crystal & space group & system & functional & remark & result & experiment \\
\hline
SmCoGe & Pnma & (100) surface, 3.6 Å film & PBEsol+SOC & doubtful & density of states within about 0.2 eV of the Fermi energy 3.683 states/eV per atom; highest spin moment of any atom 5.437 Bohr magnetons; magnitude of the largest atomic orbital magnetic moment 1.905 Bohr magnetons & - \\
BaS3Ta & P63/mmc, hexagonal & - & r2SCAN + SOC & The undoped crystal's own electrons and holes change the coefficient by 10 μV/K or more up to 10²¹ per cm³ at 300 K, up to 10²¹ at 600 K and up to 10²¹ at 900 K, and the second set's often at heavier doping and lower temperature too. Those values, of which some even have their sign reversed, hang on the overlap, and on giving electrons and holes the same relaxation time. r2SCAN can close a real gap & intrinsic Seebeck coefficient along the a axis at 300 K -36 μV K⁻¹; intrinsic Seebeck coefficient along the a axis at 600 K -65 μV K⁻¹; intrinsic Seebeck coefficient along the a axis at 900 K -85 μV K⁻¹; intrinsic c-axis thermopower at 300 K 8 μV K⁻¹; intrinsic c-axis thermopower at 600 K 20 μV K⁻¹; intrinsic c-axis thermopower at 900 K 26 μV K⁻¹ & - \\
AgZnPS4 & Pna21 & - & HSE06 & - & calculated minimum direct band gap 3.48 eV; mass density 3.69 g/cm³; signed distance to the hull of all other phases (positive above) 5 meV atom⁻¹ & band gap 2.76 eV (powder, optical gap), density 3.829 g/cm³ (orthorhombic, calculated from X-ray cell) \\
Au2Cs2Tl & C2/c, monoclinic & - & r2SCAN & - & mean Bader effective charge QB of Cs 0.70 e; mean Bader effective charge QB of Au -0.72 e; mean Bader effective charge QB of Tl 0.04 e & - \\
NaVO2F2 & P21 & at 300 K & r2SCAN & - & phonon frequency below which 50% of the heat is carried 91 cm-1; phonon frequency below which 90% of the heat is carried 685 cm-1 & - \\
Be2CaP2 & P-3m1, trigonal & - & r2SCAN + SOC & The undoped crystal's own electrons and holes change the coefficient by 10 μV/K or more up to 10¹⁸ per cm³ at 900 K, and the second set's often at heavier doping and lower temperature too. Those values hang on the gap, and on giving electrons and holes the same relaxation time. r2SCAN usually makes a gap too narrow. HSE06 gives these bands a gap of 1.36 eV & intrinsic S at T = 600 K (DOS scattering model) 667 μV K⁻¹; intrinsic S at T = 900 K (DOS scattering model) 418 μV K⁻¹ & - \\
BiO5PPb & P-1, triclinic & - & r2SCAN & - & elastic shear modulus 26.6 GPa; modulus of elasticity 66.6 GPa; Poisson's ratio 0.25; mass density 7.17 g/cm³; bulk modulus (K) 41.8 GPa; elastic anisotropy index Aᵁ 2.6 & - \\
CrFe3 & Immm, orthorhombic & - & r2SCAN & - & mean atomic volume 11.8 Å3/atom & - \\